Reported measurements

LiNd2Si2 (P4/mbm, Z = 2, X-ray diffraction) by measurement -> conventional cell volume 230 Å³
YCo2 (Fd-3m, 24 atoms per cell, diffraction) by measurement -> conventional cell volume 376 Å³
MnS (Fm-3m, Z = 4, powder, X-ray diffraction) by measurement -> conventional cell volume 142 Å³
ZrHg3Se2Cl6 (P21/c, 24 atoms per cell, diffraction) by measurement -> conventional cell volume 652 Å³
Ba5(BO3)3F (orthorhombic, Sr5(BO3)3F type, Pnma, 72 atoms per cell, Pnma setting, X-ray diffraction) by measurement -> conventional cell volume 1160 Å³
CoH18OsC6S6N12 (R-3, hexagonal axes, Z = 3, diffraction) by measurement -> conventional cell volume 1570 Å³
Fe2As (Cu2Sb type, P4/nmm, Z = 2) by measurement -> conventional cell volume 79 Å³